First-principles data

With r2SCAN+rVV10, we obtain for RbAm2Cl8 (C2/m) an E_hull of 11 meV/atom, a cohesion energy of 3.70 eV/atom, a density of states at the Fermi energy of 0.62 per eV per atom, an unrenormalized Sommerfeld coefficient γ0 of 16.2 mJ/(mol K²), a volumetric mass density of 5.04 g/cm^3 and a DFT+SOC formation energy of -2.238 eV/atom.

With r2SCAN, harmonic, at constant volume, we obtain for hexagonal lanthanum thorium silicide (La3ThSi8) (P6/mmm) an isochoric heat capacity at 298 K from r2SCAN harmonic lattice dynamics of 274 J/(mol K).

Calculations on monoclinic intermetallic Sr2MgIn3 (Cm) with r²SCAN yield an E_hull of 7 meV/atom, a cohesion energy of 2.60 eV/atom, a density of states at the Fermi energy of 0.36 per eV per atom, an unrenormalized Sommerfeld coefficient γ0 of 5.04 mJ/(mol K²) and a volumetric mass density of 5.00 g/cm^3.

With r²SCAN, we obtain for cubic intermetallic Co24Al5 (I-43m) an E_hull of 90 meV/atom, a cohesion energy of 4.63 eV/atom, a density of states at the Fermi energy of 0.82 per eV per atom, an unrenormalized Sommerfeld coefficient γ0 of 56.3 mJ/(mol K²) and a volumetric mass density of 7.84 g/cm^3.

With PBEsol+DMFT, we obtain for orthorhombic silver iron tin selenide (AgFeSnSe4) (Imma) ((001) biaxial strain, ε = +1%) a Sommerfeld coefficient γ of 35.770 mJ/(mol K²).

With r2SCAN+U, we obtain for h-MnInO3 (P6_3cm) a S_vib(50 K) of 5.5 J/(mol K), a S_vib(100 K) of 22.5 J/(mol K), a S_vib(200 K) of 61.5 J/(mol K), a S_vib(298 K) of 96.0 J/(mol K), a S_vib(600 K) of 171.5 J/(mol K) and a S_vib(1000 K) of 232.5 J/(mol K).

With r²SCAN, we obtain for orthorhombic YBO3 (Cmcm) an average atomic volume at room temperature of 11.03 Å³/atom, a density at room temperature of 4.45 g/cm^3, a static-lattice bulk modulus of 173 GPa, a bulk modulus at 0 K of 168 GPa, a bulk modulus at room temperature of 166 GPa and a heat capacity at constant pressure (T = 300 K) of 79.5 J/(mol K). As measured, it has a volume of 10.89 Å³/atom (diffraction). As measured, YBO3 (monoclinic pseudo-vaterite, C2/c) has a bulk modulus of 164 GPa (high-pressure powder XRD).

Calculations on tetragonal strontium calcium palladium arsenide (SrCaPd5As2) (P4/mmm) with r²SCAN yield an E_hull of 44 meV/atom, a cohesion energy of 4.11 eV/atom, a density of states at the Fermi energy of 0.38 per eV per atom, an unrenormalized Sommerfeld coefficient γ0 of 8.10 mJ/(mol K²) and a volumetric mass density of 7.92 g/cm^3.

Calculations on monoclinic tin tantalum telluride (SnTa2Te4) (P2_1/c) with r2SCAN+rVV10 yield an E_hull of 0.0 meV/atom, a cohesion energy of 4.69 eV/atom, a density of states at the Fermi energy of 0.03 per eV per atom, an unrenormalized Sommerfeld coefficient γ0 of 0.49 mJ/(mol K²), a volumetric mass density of 8.40 g/cm^3 and a DFT+SOC formation energy of -0.373 eV/atom.

With r2SCAN+rVV10, we obtain for amorphous Hf12.7La9.1Y9.1Ti5.5O63.6 (remark: a learned potential made the glass) a phonon contribution to the entropy at room temperature of 2.59 k_B per atom and a vibrational zero-point energy of 62.4 meV/atom.

With r2SCAN+rVV10, we obtain for triclinic thallium silver tin chloride (TlAg2SnCl8) (P-1) an E_hull of 71 meV/atom, a cohesion energy of 2.83 eV/atom, a density of states at the Fermi energy of 0.20 per eV per atom, an unrenormalized Sommerfeld coefficient γ0 of 5.6 mJ/(mol K²), a volumetric mass density of 4.41 g/cm^3 and a DFT+SOC formation energy of -0.928 eV/atom.

With r²SCAN, we obtain for cubic intermetallic MgNiRuAl (F-43m) an E_hull of 69 meV/atom, a cohesion energy of 4.46 eV/atom, a density of states at the Fermi energy of 0.36 per eV per atom, an unrenormalized Sommerfeld coefficient γ0 of 3.40 mJ/(mol K²) and a volumetric mass density of 6.65 g/cm^3.

With r²SCAN, we obtain for cubic intermetallic BaYMg4 (F-43m) an E_hull of 53 meV/atom, a cohesion energy of 2.22 eV/atom, a density of states at the Fermi energy of 0.66 per eV per atom, an unrenormalized Sommerfeld coefficient γ0 of 9.36 mJ/(mol K²) and a volumetric mass density of 3.04 g/cm^3.

With PBEsol+DMFT, we obtain for Hf8Co4As3P (Cm) a Sommerfeld coefficient γ of 29.46 mJ/(mol K²).

Calculations on Ta7NbN6 (C2/m) with PBEsol+DMFT yield a Sommerfeld coefficient γ of 10.30 mJ/(mol K²).

With r2SCAN+rVV10, we obtain for monoclinic Ba6Te5Se (C2/m) a S_vib(50 K) of 119 J/(mol K), a S_vib(100 K) of 278 J/(mol K), a S_vib(200 K) of 473 J/(mol K), a S_vib(298 K) of 589 J/(mol K), a S_vib(600 K) of 797 J/(mol K) and a S_vib(1000 K) of 949 J/(mol K).

With PBEsol+DMFT, we obtain for D019 Ni3In a Sommerfeld coefficient γ of 26.840 mJ/(mol K²). In the lab, it shows a Sommerfeld coefficient of 51.6 mJ/(mol K²) (with the phonons' share taken from Ni₃Sn, at a low temperature, from the heat capacity, on a sintered polycrystal).

Calculations on tetragonal europium manganese rhodium germanide (EuMnRhGe2) (I-4m2) with r²SCAN yield an E_hull of 27 meV/atom, a cohesion energy of 4.43 eV/atom, a density of states at the Fermi energy of 0.74 per eV per atom, an unrenormalized Sommerfeld coefficient γ0 of 8.70 mJ/(mol K²) and a volumetric mass density of 8.19 g/cm^3.

With r²SCAN, we obtain for InRuO4 (P21/c) a S_vib(50 K) of 6.6 J/(mol K), a S_vib(100 K) of 25.8 J/(mol K), a S_vib(200 K) of 71.4 J/(mol K), a S_vib(298 K) of 112.2 J/(mol K), a S_vib(600 K) of 201.6 J/(mol K) and a S_vib(1000 K) of 274.2 J/(mol K).

With r²SCAN, we obtain for rhombohedral intermetallic Ir3Zn2Ga2 (R-3m) an E_hull of 109 meV/atom, a cohesion energy of 4.59 eV/atom, a density of states at the Fermi energy of 0.42 per eV per atom, an unrenormalized Sommerfeld coefficient γ0 of 6.86 mJ/(mol K²), a volumetric mass density of 13.42 g/cm^3 and a DFT+SOC formation energy of -0.288 eV/atom.

Calculations on cubic niobium tungsten oxide (Nb3WO8) (Pm-3m) (uniaxial [111] strain of +2.4%) with PBEsol+DMFT yield a Sommerfeld coefficient γ of 115.79 mJ/(mol K²).

Calculations on monoclinic intermetallic PdAu2Sn4 (C2/m) with r²SCAN yield an E_hull of 0.0 meV/atom, a cohesion energy of 3.66 eV/atom, a density of states at the Fermi energy of 0.33 per eV per atom, an unrenormalized Sommerfeld coefficient γ0 of 5.46 mJ/(mol K²), a volumetric mass density of 10.04 g/cm^3 and a DFT+SOC formation energy of -0.238 eV/atom.

With r²SCAN, we obtain for orthorhombic rubidium lithium vanadium oxide (Rb2LiVO4) (Cmc2_1) a S_vib(50 K) of 31.2 J/(mol K), a S_vib(100 K) of 80.0 J/(mol K), a S_vib(200 K) of 157.6 J/(mol K), a S_vib(298 K) of 215.2 J/(mol K), a S_vib(600 K) of 335.2 J/(mol K) and a S_vib(1000 K) of 432.0 J/(mol K).

Calculations on hexagonal Zr3IrPdAuZn3 (P-6) with r²SCAN yield an E_hull of 0.0 meV/atom, a cohesion energy of 4.68 eV/atom, a density of states at the Fermi energy of 0.48 per eV per atom, an unrenormalized Sommerfeld coefficient γ0 of 10.26 mJ/(mol K²), a volumetric mass density of 10.18 g/cm^3 and a DFT+SOC formation energy of -0.671 eV/atom.

Calculations on ZnO (P3m1) with r²SCAN yield a S_vib(50 K) of 3.4 J/(mol K), a S_vib(100 K) of 12.4 J/(mol K), a S_vib(200 K) of 29.6 J/(mol K), a S_vib(298 K) of 44.0 J/(mol K), a S_vib(600 K) of 74.8 J/(mol K) and a S_vib(1000 K) of 99.4 J/(mol K). In the lab, ZnO (P63mc) shows a standard entropy of 43.64 J/(mol K) (single crystal, 298.15 K, calorimetry).

With r2SCAN+rVV10, harmonic, at constant volume, we obtain for cubic intermetallic MgAgBi (F-43m) an isochoric heat capacity at 298 K from r2SCAN harmonic lattice dynamics of 72.6 J/(mol K).

With r2SCAN+rVV10, we obtain for orthorhombic lanthanum iridium selenide (La3IrSe2) (Fddd) an E_hull of 6 meV/atom, a cohesion energy of 6.05 eV/atom, a density of states at the Fermi energy of 0.58 per eV per atom, an unrenormalized Sommerfeld coefficient γ0 of 8.16 mJ/(mol K²), a volumetric mass density of 7.54 g/cm^3 and a DFT+SOC formation energy of -1.760 eV/atom.

Calculations on tetragonal intermetallic Hf2MoCo6Al3 (P4/mmm) ((001) biaxial strain, ε = +3.6%) with PBEsol+DMFT yield a Sommerfeld coefficient γ of 52.10 mJ/(mol K²).

With PBEsol+DMFT, we obtain for hexagonal tantalum vanadium nitride (Ta5VN6) (P-6) a Sommerfeld coefficient γ of 2.76 mJ/(mol K²).

Calculations on co-substituted AuSn (Co on 2/10 Au sites, In on 4/10 Sn sites) with r²SCAN yield a volume change vs. the unreacted elements of -1.37 %, a formation enthalpy of -0.174 eV/atom and an energy relative to competing phases of 0.034 eV/atom.

Calculations on tetragonal intermetallic CaY2Mg3 (P4/mmm) with r²SCAN yield an E_hull of 7 meV/atom, a cohesion energy of 2.68 eV/atom, a density of states at the Fermi energy of 0.88 per eV per atom, an unrenormalized Sommerfeld coefficient γ0 of 12.48 mJ/(mol K²) and a volumetric mass density of 2.79 g/cm^3.

With r²SCAN, we obtain for beta′-AuZn an isochoric molar heat capacity at 50 K of 28.0 J/(mol K), an isochoric molar heat capacity at 100 K of 41.4 J/(mol K), an isochoric molar heat capacity at 200 K of 47.4 J/(mol K), an isochoric molar heat capacity at 298 K of 48.8 J/(mol K), an isochoric molar heat capacity at 600 K of 49.6 J/(mol K) and an isochoric molar heat capacity at 1000 K of 49.8 J/(mol K). Measurements on it find a heat capacity of 52.6 J/(mol K) (298 K).